When the tetragonal DyB2C2(1 0 0) surface (space group P4/mbm, No. 127) (top layer half a layer of Dy, then B) is calculated with DFT (r2SCAN), the perpendicular relaxation of the outermost dysprosium atoms away from the slab's central plane is -0.20 angstrom.
We ran r²SCAN+rVV10 with HSE06 band edges on Fm-3m Na2S(111) on F-43m AlAs(110) and found that its valence-band offset (Na2S minus AlAs) is -0.92 eV and its conduction-band offset (Na2S minus AlAs) is 0.68 eV.
We ran DFT (r2SCAN) on trigonal Nb10Ge6B (space group P-31m, No. 162) and found that its B quadrupolar coupling constant C_Q (absolute value) is 0.310 MHz and its highest B NQR frequency is 0.155 MHz.
We ran r²SCAN with HSE06 band edges on substitutional Li on the Mg site in triclinic MgGe2O5 (space group P-1, No. 2) (remark: further charges may be stable) and found that its transition level ε(0/-) measured from the VBM is 1.42 eV and its transition level ε(0/-) measured down from the CBM is 3.24 eV.
When PdAu2F6 (space group P-1) is calculated with r²SCAN+rVV10, the Au–F nearest-neighbor distance is 1.92 angstrom and the Pd–F nearest-neighbor distance is 1.96 angstrom.
When a neutral missing Ta atom in monoclinic Ta3K2Cl9 (space group C2/m, No. 12) (Wyckoff position 4i (0.39, 0, 0.13), Ta-rich limit) is calculated with r²SCAN+rVV10, the unrelaxed defect formation energy is 5.64 eV and the ΔM_net is 1 μ_B.
We ran hybrid DFT (HSE06) on InAlPSb (space group Pm) and found that its Al–neighbour distance averaged over the 4 closest atoms is 2.536 angstrom.
We ran DFT (r2SCAN) on tetragonal Ga4Cu4Pd (space group I4/mmm, No. 139) and found that its Pd 4d projected DOS at the Fermi level (states/eV per Pd atom) is 0.15, its Cu 3d projected DOS at the Fermi level (states/eV per Cu atom) is 0.092, its Ga 4s projected DOS at the Fermi level (states/eV per Ga atom) is 0.085 and its Ga 4p projected DOS at the Fermi level (states/eV per Ga atom) is 0.28.
When monoclinic Ag3Sr2BaO6 (space group C2/m, No. 12) is calculated with r²SCAN+rVV10, the density of electronic states g(E) within roughly 0.4 eV on either side of the Fermi level is 0.159 states/eV per atom.
We ran r²SCAN+rVV10 on CsDyS2 (space group P63/mmc) and found that its Bader partial charge averaged over Cs sites is 0.78 e, its Bader partial charge averaged over Dy sites is 1.97 e and its Bader partial charge averaged over S sites is -1.38 e.
When a missing O atom in trigonal dimagnesium silicate (space group P-3m1, No. 164) (Wyckoff site 6i, x = 0.19, y = 0.81, z = 0.22) is calculated with r²SCAN with HSE06 band edges (remark: further charges may be stable), the zero-phonon line for hole capture in charge state 0 is 3.40 eV, the d_FC (hole capture, initial charge state 0) is 1.48 eV, the mean phonon energy E_ph for capture of a hole by the 0 charge state is 74 meV, the lower limit of the Huang-Rhys parameter for hole capture at q = 0 is 20.0, the classical NMP hole-capture barrier (initial charge state 0) is 0.62 eV and the PL peak position for radiative hole capture by the 0 charge state is 1.92 eV.
We ran r²SCAN+U shifted to the HSE06 gap on FeSnF4 (space group C2/c) and found that its long-wavelength refractive index is 1.81, its electronic contribution to the dielectric constant is 3.28, its 589 nm refractive index is 1.89, its birefringence Δn at long wavelengths is 0.166, its birefringence Δn at 589 nm is 0.269 and its E_onset (direct absorption, α = 1/μm) is 2.47 eV.
We ran r²SCAN+SOC on stannite copper cadmium germanium sulfide (remark: The undoped crystal's own electrons and holes change the coefficient by 10 μV/K or more up to 10¹⁹ per cm³ at 900 K, and the second set's often at heavier doping and lower temperature too. Those values hang on the gap, and on giving electrons and holes the same relaxation time. r2SCAN usually makes a gap too narrow. HSE06 gives these bands a gap of 1.60 eV) and found that its S (undoped, 600 K) is -420 μV/K and its S (undoped, 900 K) is -268 μV/K.
When rhombohedral Al5AsSb4 (space group R3m, No. 160) (+3% strain along [1-100], no Poisson relaxation) is calculated with DFT (r2SCAN), the lowest zone-center optical phonon frequency (negative if imaginary) is 41.07 cm^-1.
We ran hybrid DFT (HSE06) on Cu4TeSeS6 (space group P1) and found that its calculated E_g^dir is 1.780 eV and its optical transition energy (median) is 3.967 eV.
We ran PET-MAD-S 1.6 (machine-learned potential) on monoclinic Bi2AuS3F (space group P2_1/m, No. 11) and found that its average volume per atom is 23 Å3/atom.
When the MgF2(110) [P4_2/mnm]/PbTiO3(100) [Pm-3m] interface is calculated with r²SCAN+rVV10, the ideal work of separation is 0.83 J/m², the shortest interatomic distance across the interface is 2.00 angstrom and the interface dipole potential step ΔV is 0.72 eV.
We ran vdW-DF2 on zinc-blende mercury(II) selenide and found that its longitudinal velocity of sound is 2.59 km/s, its shear-wave speed is 1.20 km/s and its Debye temperature is 122 K. Experiment gives it a Debye temperature of 151 K (from elastic constants, 10 MHz pulse-echo elastic constants).
We ran r²SCAN+rVV10 on hexagonal WCdN2 (space group P6_3mc, No. 186) and found that its incompressibility is 212 GPa.
We ran DFT (r2SCAN) on orthorhombic Ga2Au3Rb (space group Pnma, No. 62) (remark: metallic, and in good metals electrons carry most of the heat) and found that its B/G ratio is 3.08, its longitudinal wave velocity is 3.08 km/s, its v_t is 1.47 km/s, its Debye-averaged speed of sound is 1.65 km/s, its Debye temperature is 175 K and its minimum lattice contribution to the thermal conductivity is 0.42 W/(m K).
When substitutional Sb on the Ge site in tetragonal SnMg2GeP4 (space group I-4, No. 82) is calculated with r²SCAN with HSE06 band edges, the zero-phonon line for hole capture in charge state 0 is 1.63 eV, the d_FC (hole capture, initial charge state 0) is 0.24 eV, the mean phonon energy E_ph for capture of a hole by the 0 charge state is 34 meV, the lower limit of the Huang-Rhys parameter for hole capture at q = 0 is 6.9, the classical NMP hole-capture barrier (initial charge state 0) is 2.03 eV and the PL peak position for radiative hole capture by the 0 charge state is 1.39 eV.
When monoclinic CrPt2Se6 (space group C2/m, No. 12) (at a temperature of 600 K) is calculated with r²SCAN+rVV10 (remark: metallic, and in good metals electrons carry most of the heat; the lattice part leaves out scattering by electrons, so may be too high), the lattice thermal conductivity along the a axis is 0.85 W/(m K), the κ_L,b is 8.7 W/(m K) and the lattice thermal conductivity along the c axis is 2.7 W/(m K).
When rhombohedral Al2NP (space group R3m, No. 160) is calculated with vdW-DF-C09, the average volume per atom is 15 Å3/atom.
When tetragonal AlCuNi6 (space group P4/mmm, No. 123) is calculated with r²SCAN+rVV10, the volumetric mass density is 8.56 g/cc, the energy relative to competing phases is 38 meV atom⁻¹, the atomization energy per atom is 4.84 eV per atom and the total density of states (TDOS) at E_F is 0.67 per eV per atom.